DFT results

Cr2MoSe4Te2 (space group P3m1), at 4.5 GPa by r2SCAN+rVV10 (remark: not the ground state; doubtful) → a-axis length 3.263 Å, lattice constant c 19.44 Å, ρ 7.145 g cm⁻³, mean NN distance 2.505 Å, shortest bond length from Se to its first coordination sphere 2.420 Å, longest Se–neighbour distance in the first coordination sphere 2.422 Å
Si5CSn4 (space group R3m), 6 GPa by r2SCAN → a-axis length 3.941 Å, lattice constant c 48.88 Å, ρ 4.752 g cm⁻³, mean NN distance 2.358 Å, shortest bond length from C to its first coordination sphere 2.180 Å, longest C–neighbour distance in the first coordination sphere 2.350 Å
Ag2In2GeSe6 (space group Cc) by PBE+D3 → a-axis length 12.702 Å, length of lattice vector b 7.498 Å, lattice constant c 12.660 Å, angle β between lattice vectors a and c 110.05 degrees [experimental value: a = 12.692, b = 7.492, c = 12.644 Å (on the paper's own axes)]
Nb2PdSi2 (space group Immm) by r2SCAN → a-axis length 3.770 Å, length of lattice vector b 5.224 Å, lattice constant c 7.724 Å, ρ 7.608 g cm⁻³, mean NN distance 2.486 Å, shortest bond length from Nb to its first coordination sphere 2.694 Å